r²SCAN gives Fe2Be (I4/mcm) a FM stabilisation energy with both spin configurations on a common structure of 192.9 meV per magnetic atom, a Δ(E_↑↓ − E_↑↑) per 1% increase in cell volume of -0.62 meV per magnetic atom, a ratio of local moment magnitudes in the ferromagnetic state to those in the antiferromagnetic state of 1.03 and a (V_↑↑ − V_↑↓)/V_↑↓ of -0.42 %. r2SCAN with spin–orbit coupling predicts that AgGa5Se4S4 (P-42m) (remark: The undoped crystal's own electrons and holes change the coefficient by 10 μV/K or more up to 10¹⁸ per cm³ at 900 K, and the second set's often at heavier doping and lower temperature too. Those values hang on the gap, and on giving electrons and holes the same relaxation time. r2SCAN usually makes a gap too narrow. HSE06 gives these bands a gap of 1.49 eV) has a thermopower S (undoped, T = 600 K) of -437 μV K⁻¹ and a thermopower S (undoped, T = 900 K) of -288 μV K⁻¹. N12 gives Ba5Ga5Al (P-6m2) a cell volume per atom of 29.6 Å^3/atom. r2SCAN+U predicts that trigonal KPuF<sub>6</sub> (P-31c) has a Pu local moment of 2.68 Bohr magnetons. r2SCAN+rVV10 shifted to the HSE06 gap predicts that tetragonal Ag<sub>2</sub>HgSnS<sub>4</sub> (I-42m) has a refractive index in the long-wavelength limit of 2.75, a high-frequency relative permittivity of 7.56, a n at 589 nm of 2.79, a long-wavelength refractive-index anisotropy of 0.041, a birefringence at 589 nm of 0.188 and a direct optical absorption onset E<sub>onset</sub> at 1 μm⁻¹ of 0.97 eV. r²SCAN predicts that a (0001) slab of rhombohedral CaGdO<sub>2</sub> (R-3m) has a surface energy γ of 1.10 J/m2. r²SCAN predicts that tetragonal ZnGa<sub>8</sub>Al<sub>5</sub> (I-4) has an aluminum 3p occupation number per atom of 1.9 and an occupied Al 3p band centre relative to E<sub>F</sub> of -4.58 eV. r²SCAN gives orthorhombic Y<sub>4</sub>CuAu<sub>3</sub> (Pmm2) a bulk modulus of 84 GPa. r2SCAN+rVV10 gives tetragonal TaAu (P4/mmm) a cell volume per atom of 17.1 Å^3/atom. BLYP gives tetragonal Hf<sub>2</sub>VPt (P4/mmm) (remark: doubtful: it includes the strain energy of another functional's geometry) an enthalpy of formation of -0.53 eV per atom. HSE06 predicts that a random alloy of CaCo0.75Mg0.25Si2O6 (C2/c) has a theoretical E<sub>gap</sub> of 4.76 eV. r²SCAN gives BaNiCuSi (P63mc) a zz component of the Si electric-field-gradient tensor in its principal axis system of 3.80 ×10²¹ V/m² and a silicon electric field gradient (EFG) asymmetry parameter of 0.00. r2SCAN with spin–orbit coupling gives electrons in the conduction band of triclinic Ba<sub>3</sub>SrMo<sub>4</sub>O<sub>16</sub> (P1) a thermopower at 600 K for a doping level of 1e+18 cm⁻³ of -739 μV K⁻¹, a thermopower at 600 K for a doping level of 1e+19 cm⁻³ of -541 μV K⁻¹, a thermopower at 600 K for a doping level of 1e+20 cm⁻³ of -343 μV K⁻¹ and a thermopower at 600 K for a doping level of 1e+21 cm⁻³ of -155 μV K⁻¹. r2SCAN+rVV10 predicts that cubic DyH<sub>2</sub> (111)/rhombohedral Sr<sub>3</sub>V<sub>2</sub>O<sub>8</sub> (0001) (remark: this method failed a lab check: work of separation) has a work of separation W<sub>sep</sub> of 0.63 J/m2. r²SCAN gives YSn<sub>3</sub> on a diamond (111) substrate an interfacial energy γ of 2.72 J/m2. r²SCAN gives tetragonal TlPuF<sub>4</sub> (P4/mmm) an electron effective mass of 17.00 mₑ. r2SCAN with spin–orbit coupling gives triclinic Ba<sub>5</sub>Ti<sub>2</sub>N<sub>6</sub> (P-1) an intrinsic Seebeck coefficient at 900 K with DOS scattering of -1003 μV K⁻¹. r2SCAN+rVV10 predicts that Na4HgP2 (R-3m) has a cell volume per atom of 25.7 Å^3/atom. Experiment gives it a volume of 26.32 Å³/atom (diffraction). r2SCAN+rVV10 with HSE06 band edges predicts that the Li<sub>Mg</sub> defect in orthorhombic Mg<sub>3</sub>HgSe<sub>4</sub> (Pmn2<sub>1</sub>) (Wyckoff site 4b, x = 0.25, y = 0.33, z = 0.5) (remark: further charges may be stable) has a free-to-bound emission linewidth at 300 K (electron capture in charge state 0) of 0.43 eV. r²SCAN predicts that cubic V<sub>6</sub>PtGe (Pm-3) has a mean imaginary dielectric constant ε₂ due to interband transitions at wavelengths of 800 to 2500 nm of 54. r2SCAN+rVV10 gives the corundum-type Al<sub>2</sub>O<sub>3</sub> (11−20)/Ga (010) interface an equilibrium interfacial distance d<sub>0</sub> of 1.78 angstrom. r²SCAN predicts that tetragonal TaBO<sub>4</sub> (tantalum orthoborate) (I4<sub>1</sub>/amd) (for T = 300 K) has a median phonon mean free path for heat conduction of 180 nm, a v<sub>median</sub> of heat-carrying phonons of 4.1 km/s and a κ-weighted median phonon relaxation time of 41 ps. HSE06 predicts that monoclinic Pb<sub>2</sub>Cd<sub>2</sub>S<sub>3</sub>Te (Pm) (+4.5% axial strain in the [010] direction) has a cell volume per atom of 31.1 Å^3/atom. r2SCAN+rVV10 with HSE06 band edges predicts that the v<sub>Se</sub> defect in orthorhombic Cd<sub>2</sub>ZnSe<sub>3</sub> (Imm2) (Wyckoff site 2b, x = 0, y = 0.5, z = 0.72) has a transition level (+2/0) above E<sub>v</sub> of 1.04 eV and a transition level (+2/0) below E<sub>c</sub> of 0.67 eV. r2SCAN+U predicts that PdCrSbO6 (P42nm) (at 600 K) has a median phonon mean free path for heat conduction of 32 nm, a v<sub>median</sub> of heat-carrying phonons of 4.0 km/s and a κ-weighted median phonon relaxation time of 7.6 ps. r2SCAN+U predicts that CsK2PuF6 (R3) has an enthalpy of formation of -3.42 eV per atom. r2SCAN with HSE06 band edges gives the Mo<sub>V</sub> defect in palmierite-type barium orthovanadate a zero-phonon energy for hole capture at a centre of charge 0 of 4.44 eV, a lattice relaxation energy for hole capture by the 0 charge state of 1.33 eV, a mean phonon energy ħω for hole capture at q = 0 of 75 meV, a lower bound on the electron–phonon coupling strength (Huang–Rhys S) for hole capture at defect charge 0 of 17.7, a crossing-point barrier for nonradiative multiphonon hole capture by the center in charge state 0 of 1.82 eV and an emission peak energy for radiative hole capture in charge state 0 of 3.11 eV. HSE06 gives interfacial Sn on Ge lattice sites at the Al(001)/Ge(001) contact (1.55×10¹⁴ cm⁻²) (remark: an idealized interface; the same calculation in r2SCAN failed its lab check) an interface segregation energy E<sub>seg</sub> with respect to bulk Ge of -0.18 eV and an n-type SBH modulation by the interfacial dopant, relative to the undoped contact of -0.01 eV. r²SCAN gives a (10-11) slab of hexagonal SrAgAs (P6<sub>3</sub>/mmc) (half a plane of Sr termination above Ag) a mean in-plane tensile surface stress of 0.0 N/m. r²SCAN gives Cu9Ga2Al (P4/mmm) an enthalpy of formation of -0.13 eV per atom. r2SCAN+rVV10 predicts that LiSr2As (R3m) has a magnetic moment per atom of 0.00 μB/atom. HSE06 predicts that YWN3 (C2/c) has a high-frequency relative permittivity of 6.00, a minimum optical phonon frequency at q = 0 of 68 cm^-1 and a highest phonon frequency at Γ with the non-analytical term correction of 1075 cm^-1.